{"compound": "cubic Fe₂MnGa", "space_group": "#216", "method": "r²SCAN", "shear modulus [GPa]": 61.4, "Young's modulus [GPa]": 162, "Poisson ratio": 0.32, "density [g/cm³]": 7.82, "hydrostatic bulk modulus [GPa]": 153, "universal anisotropy index": 4.2}
{"compound": "Zr3Ni2RhGa3", "space_group": "P-62m", "method": "r²SCAN", "mean Bader basin volume (Zr) [Å³]": 14.0, "mean Bader basin volume (Ni) [Å³]": 17.4, "mean Bader basin volume (Rh) [Å³]": 19.2, "mean Bader basin volume (Ga) [Å³]": 16.2}
{"compound": "chalcostibite CuSbS₂", "experiment": "band gap 1.5 eV (direct, p-type)", "method": "r²SCAN", "calculated band gap [eV]": 0.93}
{"compound": "β-GaSe", "space_group": "#194", "system": "300 K", "method": "r2SCAN+rVV10", "frequency below which heat is carried in 100 nm grains (50%) [cm-1]": 66, "frequency below which heat is carried in 100 nm grains (90%) [cm-1]": 110}
{"compound": "Mg2Rh3O8", "space_group": "C2/m", "system": "at 300 K", "method": "r²SCAN", "lattice thermal conductivity (a) [W/(m K)]": 6.6, "lattice thermal conductivity (b) [W/(m K)]": 11, "lattice thermal conductivity (c) [W/(m K)]": 13}
{"compound": "hexagonal Ta₆Co₆Si", "space_group": "#194", "method": "r²SCAN", "shear modulus [GPa]": 133, "Young's modulus [GPa]": 340}
{"compound": "hexagonal LaAuGa", "space_group": "#194", "method": "GGA-PBEsol", "bulk modulus [GPa]": 80}
{"compound": "monoclinic InSiTe₃", "space_group": "#12", "method": "r2SCAN + spin-orbit coupling", "remark": "The undoped crystal's own electrons and holes change the coefficient by 10 μV/K or more up to 10¹⁸ per cm³ at 600 K and up to 10¹⁹ at 900 K, and the second set's often at heavier doping and lower temperature too. Those values, of which some even have their sign reversed, hang on the gap, and on giving electrons and holes the same relaxation time. r2SCAN usually makes a gap too narrow. HSE06 gives these bands a gap of 0.91 eV", "undoped conductivity over relaxation time (600 K) [×10¹⁸ per Ω m s]": 0.012, "undoped conductivity over relaxation time (900 K) [×10¹⁸ per Ω m s]": 0.19}
{"compound": "tetragonal CuFeSb", "space_group": "#129", "experiment": "saturation moment per atom 0.5667 μB (polycrystal, 2 K, SQUID magnetometry)", "method": "HSE06", "magnetic moment [μB per atom]": 0.91}
{"compound": "tetragonal In₂GeTe", "space_group": "#122", "method": "GGA-PBEsol", "volume [Å³ per atom]": 32.3}
{"compound": "anhydrite (CaSO₄)", "system": "600 K", "method": "r²SCAN", "lattice thermal conductivity (b) [W/(m K)]": 2.9}
{"compound": "orthorhombic ThPd", "space_group": "#62", "method": "r²SCAN", "density [g/cm³]": 11.51, "energy above competing phases [meV/atom]": -35, "cohesive energy [eV/atom]": 5.79, "states at Fermi level [per eV per atom]": 0.83}